Computed values

1. NaP3O8 (space group C2/m): G0W0+BSE binding energy of the lowest direct exciton 1.524 eV, refractive index at 589 nm with excitons 1.595
2. ordered K0.25Rb0.75ClF (space group Amm2), +5.4% shear strain between [001] and [100]: HSE06+BSE binding energy of the lowest direct exciton 3.255 eV, energy of the lowest bright exciton 3.871 eV
3. SrBF5 (space group Pmn21): HSE06+BSE binding energy of the lowest direct exciton 2.100 eV, energy of the lowest bright exciton 8.089 eV, onset of strong absorption (10 per μm) 7.902 eV, reflectance at 589 nm 4.113 %, refractive index at 589 nm 1.509, refractive index at 193 nm 1.661
4. CsHF (space group C2/m), -1.5% uniaxial strain along [100]: HSE06+BSE binding energy of the lowest direct exciton 1.230 eV, energy of the lowest bright exciton 6.080 eV, refractive index at 589 nm with excitons 1.569
5. CsLi2SeCl (space group I4mm): HSE06+BSE binding energy of the lowest direct exciton 0.715 eV, refractive index at 589 nm with excitons 2.052
6. Ca3WO6 (space group C2/m), +3% uniaxial strain along [100], other dimensions held: HSE06+BSE binding energy of the lowest direct exciton 1.179 eV, energy of the lowest bright exciton 3.938 eV, refractive index at 589 nm with excitons 2.173
7. Al2B3N5 (space group I-4m2): HSE06+BSE binding energy of the lowest direct exciton 0.330 eV, refractive index at 589 nm with excitons 2.109
8. monoclinic MgWO4: HSE06+BSE binding energy of the lowest direct exciton 1.067 eV, energy of the lowest bright exciton 4.034 eV, refractive index at 589 nm with excitons 2.194 [experiment: refractive index 1.988 (at 633 nm, least principal value, prism coupler)]
9. OF2 (space group P42/mnm): HSE06+BSE binding energy of the lowest direct exciton 2.365 eV, energy of the lowest bright exciton 2.536 eV
10. C2H10BN (space group P21/c), at 3 GPa: HSE06+BSE binding energy of the lowest direct exciton 1.388 eV, energy of the lowest bright exciton 6.542 eV, refractive index at 589 nm with excitons 1.724
11. Al2TiO5 (space group Pnnm), at 20 GPa: HSE06+BSE binding energy of the lowest direct exciton 1.172 eV, energy of the lowest bright exciton 4.790 eV, refractive index at 589 nm with excitons 1.908 [experiment: Al2TiO5 (Cmcm) at ambient pressure: refractive index 2.025 (at 589 nm, least principal value)]